Simulation summary

formula  space group  system  theory  remark  result  experiment
filled skutterudite PrOs4Sb12  -  189Os Mössbauer spectrum  r²SCAN  -  δ(Os) relative to the ¹⁸⁹Ir source 0.76 mm/s  -
Ba2AgAs  Fm-3m  -  r2SCAN+rVV10  -  elastic stiffness C11 72.0 GPa; elastic stiffness C12 19.4 GPa; elastic stiffness C44 20.9 GPa  -
WGe2  P6_222  -  r²SCAN  -  modulus of rigidity (G) 109 GPa; elastic modulus (E) 275 GPa  -
Mg5CuZn  P4/mmm  -  r²SCAN  -  reflectance at 450 nm 81 %; reflectance at 550 nm 78 %; reflectance at 633 nm 75 %; reflectance at 650 nm 73 %  -
Cd2AlTaO6  R-3  -  r²SCAN  -  calculated band gap 2.98 eV  -
ordered AlSb0.5As0.5  P-4m2  O substituting for Sb, at the allowed chemical potentials that minimize its formation energy  r2SCAN+rVV10 with HSE06 band edges  -  defect formation energy of the 0 charge state for EF at the valence band edge 2.96 eV; defect formation energy of the -1 charge state for EF at the valence band edge 3.27 eV  -
La3AsTe2  P-3m1  -  r2SCAN+rVV10  metallic, and in good metals electrons carry most of the heat  B/G ratio 1.91; longitudinal sound velocity 4.11 km s⁻¹; transverse sound velocity 2.28 km s⁻¹; vm 2.54 km s⁻¹; Debye temperature θD 238 K; minimum phonon thermal conductivity 0.48 W m-1 K-1  -
Ba2Pt2Al  R-3m  -  r2SCAN+rVV10  -  density of states at the Fermi energy including spin-orbit interaction 0.57 per eV per atom  -
I4/mcm Zr2Si(101) on Pm-3m YB6(110)  -  -  r2SCAN+rVV10  -  interface separation energy 3.59 J m⁻²; shortest distance across the interface 1.89 angstrom; work function of Zr2Si minus that of YB6 -2.11 eV  -
ScNiRhSn  F-43m  -  r²SCAN  -  E_f -0.69 eV per atom  -
Ag2ZnSiO4  Pc  neutral Ag vacancy, site 2a at 0.22 0.3 0.74, Ag-rich  r²SCAN  -  unrelaxed E_form 1.38 eV; change in total magnetization 0.9 μ_B  -
Ra2Fe(HP2O7)(P2O7)  P1  -  r2SCAN+U shifted to the HSE06 gap  -  direct-transition absorption onset at α = 1 × 10⁴ cm⁻¹ 4.09 eV; calculated absorption onset relative to the band gap 0.02 eV; direct-transition absorption onset at α = 10 × 10⁴ cm⁻¹ 4.25 eV; coefficient of direct absorption for 589 nm light 0.00 per μm; limiting efficiency of a 0.5-micrometre-thick solar cell based on the direct absorption spectrum 0.0 %  -
diamond-cubic C  -  migration of the Mg interstitial, doubly positive  CCSD(T) embedded in RPA+  -  energy barrier for migration in three dimensions 2.12 eV  -
CuGeAsS  R3m  Sb substituting for Ge, at the allowed chemical potentials that minimize its formation energy  r2SCAN with HSE06 band edges  further charges may be stable  defect formation energy of the +1 charge state for EF at the valence band edge 0.77 eV; defect formation energy of the -1 charge state for EF at the valence band edge 1.83 eV  -
KO2Cl  Cmcm  -  r²SCAN  -  static εr 6.5  -
Ba3Ga2SnO8  P-3m1  -  r²SCAN  -  avg. Bader charge (Ba) 1.59 e; avg. Bader charge (Ga) 1.88 e; avg. Bader charge (Sn) 2.59 e; avg. Bader charge (O) -1.39 e  -
HgGa2Se4  P-42m  -  GW (G0W0 from r2SCAN)  -  calculated band gap 1.73 eV  HgGa2Se4 (I-4): band gap = 1.95 eV
CrIr2  Pnma  -  r²SCAN  -  ωp 3.00 eV; rms Fermi velocity ⟨v_F²⟩^(1/2) 3.43 ×10⁵ m/s; interconnect figure of merit ρλ 20.7 ×10⁻¹⁶ Ω m²; ωp,min 2.62 eV; maximum plasma energy ħω_p 3.29 eV; ρλ product along the best axis 15.9 ×10⁻¹⁶ Ω m²  -
Pd6AgAlGa  Fmm2  -  r²SCAN  -  mass per unit volume 10.46 g/cm^3; mean NN distance 2.604 angstrom; a 4.204 angstrom; unit-cell parameter b 10.14 angstrom; c 12.55 angstrom; mean separation ⟨d⟩ between aluminum and its 12 closest neighbors 2.736 angstrom  -
Zr2Cr3Ir  R-3m  -  r2SCAN+rVV10  -  calculated band gap 0.00 eV  -
rhombohedral BaTiO3  R3m  +3% biaxial strain in the (10-10) plane  rigid-ion Morse (force field)  doubtful  average volume per atom 13.3 Å³ per atom  unstrained BaTiO3 (R3m): volume = 12.83 Å³/atom (diffraction)
Ga2V3O8  C2/c  -  r2SCAN+U  the magnetic order is undecided  largest atom-resolved magnetic moment 1.48 μ_B; net magnetization 0.08 T; energy by which FM order is favored over the best competing order -22 meV per magnetic atom  -
Gd6FeCl10  P-1  -  r2SCAN+rVV10  -  average volume per atom 27.4 Å³ per atom  -
Li2TaNbO4  P-6m2  -  HSE06  -  calculated band gap 2.23 eV  -
Gd2Mo2C3 (001) surface  C2/m  top layer Mo, then C  r²SCAN  -  on-site magnetic moment μ of the outermost Gd atoms 7.00 μ_B  -
hexagonal Nb2GaC(0001)/rhombohedral AlF3(0001) contact  -  -  r2SCAN+rVV10 with HSE06 band edges  this method failed a lab check: a barrier's change between two metals on one substrate  n-type Schottky barrier 2.97 eV; p-type Schottky barrier 7.78 eV  -
Ba5P4  Cmce  -1.5% biaxial strain in the (001) plane  r²SCAN  -  calculated minimum direct band gap 1.336 eV  -
monoclinic Ga2O3(100)/tetragonal ZnSnAs2(100) heterojunction  -  -  r2SCAN+rVV10 with HSE06 band edges  -  barrier height for holes going from Ga2O3 to ZnSnAs2 -3.49 eV; barrier height for electrons going from ZnSnAs2 to Ga2O3 0.03 eV  -
HgBeTe2  P-4m2  -  r2SCAN+rVV10  -  E_f -0.26 eV per atom  -
Ca2InSi  P2_1/m  -  r²SCAN  -  CIE 1976 lightness 73; a* (CIELAB colour) 2; b* coordinate in CIELAB colour space 1; CIELAB chroma 2  -
Na2Te2O7  Imma  -  r²SCAN  -  average Bader volume of Na 8.6 Å3; average Bader volume of Te 8.6 Å3; average Bader volume of O 14.7 Å3  -
monoclinic HfZrO4(10-2) [ferroelectric hafnia (210)] grown on orthorhombic Bi2SiO5(100)  -  -  r2SCAN+rVV10  -  shortest distance across the interface 2.11 angstrom  -